DFT results

SrMg2In4Al (R-3m) by DFT (r2SCAN) => volume 25.8 Å³ per atom
SrGa<sub>2</sub>Te<sub>4</sub> (#66) by MS0 => volume 33.7 Å³ per atom [expt.: volume 32.54 Å³/atom (diffraction)]
B2Br3I3 (Pm), at 2 GPa by r²SCAN+D3(BJ) => volume 29.9 Å³ per atom
Ba2CdAs2 (Ibam) by DFT-PBEsol => volume 31.8 Å³ per atom [expt.: Ba2CdAs2 (Cmc21): volume 32.18 Å³/atom (150 K, diffraction)]